Calculations on Pb2MgSe3 in Immm (+1% equibiaxial strain in (001)) with LDA yield an average volume per atom of 25.5 Å³/atom.

Calculations on M'-yttrium tantalate in P2/c with r2SCAN+D3 yield an average volume per atom of 12.2 Å³/atom. In the lab, it shows a volume of 12.22 Å³/atom (diffraction).

Calculations on zeta-Cu10Sn3 in P63/m with r²SCAN yield an average volume per atom of 13.8 Å³/atom. When it is measured, the volume is 14.02 Å³/atom (diffraction).

With MACE-MPA-0 (machine-learned potential), we obtain for molybdenum trichloride (MoCl3) in R-3c an average volume per atom of 23.5 Å³/atom. Measurements on MoCl3 (C2/c) find a volume of 22.32 Å³/atom (diffraction).

Calculations on YCuOSe in P4/nmm (P = 10 GPa) with LDA yield an average volume per atom of 14.1 Å³/atom.

Calculations on GaAl3BAs5 in R3m (R3m order with 7% unlike pairs) with r²SCAN yield an average volume per atom of 21.1 Å³/atom.

With HSE06+D3, we obtain for LiH3NI in P21 an average volume per atom of 16.0 Å³/atom.

With r2SCAN+rVV10, we obtain for KZnPuTe3 in Cmcm an average volume per atom of 33.4 Å³/atom.

With r²SCAN, we obtain for Ti6CO2N3 in C2/m an average volume per atom of 9.7 Å³/atom.

With PET-MAD-S 1.6 (machine-learned potential), we obtain for B2 NiTi in Pm-3m an average volume per atom of 13.3 Å³/atom. Measurements on NiTi (P21/m) find a volume of 13.73 Å³/atom (diffraction).

Calculations on Cr2Pd2AgAu3 in Fmmm with HSE06 yield an average volume per atom of 16.4 Å³/atom.

Calculations on ScSnTaO6 in P42nm with r²SCAN yield an average volume per atom of 11.9 Å³/atom.